At the DFT-HSE06 level, C24H20CdN10O6 (space group P-1) shows a calculated least direct gap of 2.88 eV and a calculated band gap with spin-orbit coupling of 2.84 eV.

According to DFT-r2SCAN, Ni8Pd6Cu (space group P-1) has a states at the Fermi level of 0.87 per eV per atom.

At the DFT-PBEsol level, UAsSb (space group P4/nmm) shows a lattice constant a of 4.081 Å, a lattice constant c of 8.200 Å, a density of 10.57 g/cm³ and a mean distance to the nearest neighbour of 2.842 Å. Measurements on it find a = 4.152, c = 8.463 Å (diffraction) and a density of 9.9 g/cm³ (Cu2Sb type, X-ray density, X-ray diffraction).

According to r2SCAN+D3(BJ)-ATM, In6N3PAs2 (space group P31m) (at 4 GPa) has a volume of 20.0 Å³ per atom.

At the r2SCAN+U level, Ca2Ni3O8 (space group C2/m) shows a highest phonon frequency of 725 cm-1, a highest longitudinal phonon frequency at gamma of 725 cm-1, a mean phonon frequency of 415 cm-1, a Debye temperature of the mean phonon frequency of 797 K, a widest phonon gap of 0 cm-1 and a zero point energy of 77.3 meV/atom.

At the r2SCAN+rVV10 level, Tl2RaS2 (space group R-3m) shows an electron mass (in the ab plane) of 0.43 m_e and an electron mass (along c) of 0.62 m_e.

At the DFT-r2SCAN level, an a-SiO2/mostly crystalline HfO2 interface with a 50/50 Al/Sn mixed-oxide layer (remark: a learned potential made the glass) shows a threshold shift of 0.034 V, an added thickness of 2.370 Å and an energy per cation from its crystalline oxide of 0.635 eV.

At the DFT-r2SCAN level, Rb2Pa(BO3)2 (space group R-3m) shows an electrons per atom (filled shells, B 2p) of 1.0, a band centre from the valence band top (filled shells, B 2p) of -7.46 eV, an electrons per atom (filled shells, O 2p) of 4.8 and a band centre from the valence band top (filled shells, O 2p) of -5.86 eV.

According to DFT-r2SCAN, the (010) surface of InGaSe3 (space group Cc) (17.9 Å film) has a surface electron affinity of 4.57 eV.

According to r2SCAN+rVV10, C6H8CoO4 (space group C2/c) has an energy above hull of 110 meV/atom, a cohesive energy of 4.84 eV/atom and a density of 2.00 g/cm³.

At the DFT-r2SCAN level, Bi2Si3O9(10-10) (space group P6_3/m) (terminated by 2 O over Bi2O2, Si, O, Si, O and 2 O, from the bulk band edges) shows a surface ionization energy of 7.79 eV.

At the DFT-r2SCAN level, La3Ir2Pt2Si4 (space group Immm) shows a nearest neighbours (Si–Si) of 2.42 Å, a nearest neighbours (Ir–Si) of 2.43 Å, a nearest neighbours (Pt–Si) of 2.46 Å, a nearest neighbours (La–Pt) of 3.18 Å and a nearest neighbours (La–Si) of 3.19 Å.